r²SCAN+rVV10 predicts that I4/mmm Sr2TiO4(110) on I-42d CuInS2(101) has a work of separation W_sep of 1.15 J/m^2, a minimum distance across the interface d_min of 2.10 angstrom and an interface dipole barrier of -1.60 eV. PET-OMat-S (machine-learned potential) predicts that AgNiTi4 [P4/mmm, no. 123] has a frequency of the lowest Γ-point optical mode (negative values denote imaginary frequencies) of 90.81 cm-1. r²SCAN+rVV10 predicts that BaBi2In [C2/c, no. 15] has a shear modulus G of 12.9 GPa, a tensile modulus of 34.0 GPa, a Poisson's ratio σ of 0.32, a ρ of 7.90 g/cm³, a bulk modulus −V(∂P/∂V) of 30.8 GPa and a universal anisotropy index (5G_V/G_R + K_V/K_R − 6) of 1.6. DFT (r2SCAN) gives CuGeMn2Sn [Pmma, no. 51] a calculated band gap with SOC of 0.00 eV. DFT (r2SCAN) predicts that Mo3Se3Tl [P6_3/m, no. 176] has a ρ of 7.45 g/cm³, an energy relative to competing phases of -62 meV atom⁻¹ and a cohesive energy of 4.38 eV/atom. BEEF-vdW predicts that CdMg3O4 [Cmmm, no. 65] has a K_0 of 139 GPa. rVV10 predicts that beta-acetonitrile (C2H3N) [Cmc2_1, no. 36] has a V/N of 9.5 A^3/atom. When C2H3N (Cmc21) is measured, the volume is 10.74 Å³/atom (206 K, diffraction). DFT (r2SCAN) gives Br2F4K2Zr [I4/mmm, no. 139] a calculated direct band gap of 5.063 eV. HSEsol gives neutral interstitial Cu in Ag2BaF8Ir [P2/m, no. 10] (36 atoms/cell) a total magnetization of the cell of 2 Bohr magnetons and a largest on-site spin moment of 0.582 Bohr magnetons. r²SCAN+rVV10 predicts that the (010) facet of CuInMnTe3 [Cm, no. 8] (CuInMnTe3-terminated, with CuInMnTe3 beneath) has a sphere-integrated magnetisation of the outermost manganese atoms of 4.36 Bohr magnetons. hybrid DFT (HSE06) gives Nb3O10Pb2Rb [P4/mmm, no. 123] a calculated band gap of 2.47 eV. Experiment gives it a band gap of 2.6 eV. DFT (r2SCAN) predicts that CuF4Pd [P2_1/c, no. 14] has a ΔH_f of -1.56 eV/atom.